Calculated properties

* (001)-oriented chromium metaphosphate surface in P21/c, top layer O (out of 3 O), then CrO (out of CrO3), O, O, P, P, a half-occupied layer of O, O, O (out of CrO2), 2 O (out of 3 O) and P: r2SCAN+U moment within spheres of topmost atoms (Cr) 2.29 μB
* NbRhO4 in Cmmm: r2SCAN meta-GGA interband ε2 (3 eV) 7.6, interband ε2 (5 eV) 6.1
* Al5As3S3 in Pmm2: r2SCAN meta-GGA electron Frohlich coupling 0.532, electron polaron binding 25 meV, electron polaron mass 0.41 m_e, hole Frohlich coupling 0.664, hole polaron binding 32 meV, hole polaron mass 0.53 m_e
* C10H15Cl in P-1: r2SCAN+rVV10 bulk modulus 11 GPa
* PmLa2Tl3S6 in C2/m: r2SCAN+rVV10 (remark: 4f levels left out) theoretical least direct gap 2.31 eV
* GaCu2Au4 in I4/mmm: DFT (PBEsol) energy of formation -0.05 eV per atom
* VK5O4F2 in Amm2: r2SCAN meta-GGA electrons per atom (filled shells, K 3p) 6.0, band centre from the valence band top (filled shells, K 3p) -11.65 eV, electrons per atom (filled shells, V 3d) 3.0, band centre from the valence band top (filled shells, V 3d) -2.35 eV, electrons per atom (filled shells, O 2p) 5.0, band centre from the valence band top (filled shells, O 2p) -1.28 eV
* IrGe4 in Ccce: r2SCAN meta-GGA wavelength (dip in reflectance) 440 nm, reflectance (dip in reflectance) 51 %
* Ga2Pd2TiMg in P-3m1: r2SCAN meta-GGA theoretical band gap 0.00 eV
* MnCu2SiS4 in Pmn21, at 600 K: r2SCAN meta-GGA median free path (heat carriers) 53 nm, median speed (heat carriers) 2.5 km/s, median lifetime (heat carriers) 14 ps
* SnN2S2 in C2/m, hole transport: r2SCAN with spin–orbit coupling Seebeck coefficient at 900 K (doping 1e+18 per cm³) 792 μV/K, Seebeck coefficient at 900 K (doping 1e+19 per cm³) 594 μV/K, Seebeck coefficient at 900 K (doping 1e+20 per cm³) 395 μV/K, Seebeck coefficient at 900 K (doping 1e+21 per cm³) 198 μV/K
* rock-salt lanthanum antimonide in Fm-3m: r2SCAN+rVV10 volume 34.8 Å³ per atom [measured: volume 34.35 Å³/atom (diffraction)]
* Al(100) (Fm-3m)/WO3(001) (P4/nmm) stack: r2SCAN+rVV10 (remark: this method failed a lab check: work of separation) work of separation 1.44 J/m²
* zinc-blende magnesium selenide, type: rock salt: the RPA on a second structure type (on r2SCAN's orbitals) relative energy of the rock-salt form by the RPA -10 meV per atom, absolute RPA energy difference from the rock-salt form 10 meV per atom
* cubic MoZnSr2O6: r2SCAN meta-GGA mean electron mass 1.80 electron masses
* Ta3WCo6 in P1: r2SCAN meta-GGA mean distance from W to its 8 nearest neighbours 2.586 Å
* CuBaNaF6 in P312: r2SCAN meta-GGA energy above hull 36 meV/atom, cohesive energy 4.21 eV/atom, density 3.93 g/cm³
* Nb2CP in P63/mmc: r2SCAN meta-GGA resistivity times mean free path along worst axis 12.9 ×10⁻¹⁶ Ω m²
* TaLiTeO6 in R3: r2SCAN meta-GGA energy of formation -2.08 eV per atom
* lithium polonide in Fm-3m: r2SCAN+rVV10 elastic constant (C11) 42.6 GPa, elastic constant (C12) 15.1 GPa, elastic constant (C44) 19.6 GPa
* (001)-oriented cobalt pyrophosphate surface in P-1, top layer 2 O, then Co, from the bulk band edges: r2SCAN+U surface ionization energy 7.42 eV
* CsSnH in Ama2: PET-OMAD-S (machine-learned potential) lowest optical phonon at the zone centre (negative if imaginary) 40.64 cm⁻¹
* Fm-3m Au(110) on Ibam Ba2ZnAs2(010): r2SCAN+rVV10 shortest distance across 2.44 Å, interface dipole 2.52 eV
* Mo9O26 in P2/c: r2SCAN+U bulk modulus 99 GPa